Measured properties

- Ni2FeS4 (cubic, Fd-3m, 56 atoms per cell): unit-cell volume (measured) 848 Å³
- UTeO (P4/nmm, 6 atoms per cell, diffraction): unit-cell volume (measured) 121 Å³
- PrSF (P4/nmm, 6 atoms per cell, single crystal, 293 K, single-crystal X-ray diffraction): unit-cell volume (measured) 109 Å³
- LiLaTiO4 (P4/nmm, Z = 2, diffraction): unit-cell volume (measured) 172 Å³
- La3Ni2O7 (Ruddlesden-Popper bilayer (2222), Cmcm, Z = 4, 300 K, Cmcm setting, single crystal XRD): unit-cell volume (measured) 603 Å³
- Ho2Au5F21 (P-1, 56 atoms per cell, diffraction): unit-cell volume (measured) 848 Å³
- TbFe2Si2 (ThCr2Si2 type, I4/mmm, Z = 2): unit-cell volume (measured) 153 Å³
- CdP2H4O4 (C2/c, 44 atoms per cell, 293 K, diffraction): unit-cell volume (measured) 530 Å³
- Sr5B4TeO14 (P4/mnc, Z = 2, 293 K, diffraction): unit-cell volume (measured) 601 Å³
- MgB2 (hexagonal, P6/mmm, 3 atoms per cell, polycrystal, powder XRD): unit-cell volume (measured) 29 Å³
- Pt (cubic, Fm-3m, 4 atoms per cell): unit-cell volume (measured) 60 Å³
- GaSb (F-43m, Z = 4, single crystal, 300 K): unit-cell volume (measured) 226 Å³
- Nb3Pt (Pm-3n, Z = 2): unit-cell volume (measured) 137 Å³
- Cs3Sb2I9 (layered polymorph, P-3m1, Z = 1, 300 K, powder XRD): unit-cell volume (measured) 637 Å³
- AgI (miersite, zincblende, F-43m, 8 atoms per cell): unit-cell volume (measured) 275 Å³
- AgC2N4H3 (C2/c, Z = 8, 298 K, diffraction): unit-cell volume (measured) 841 Å³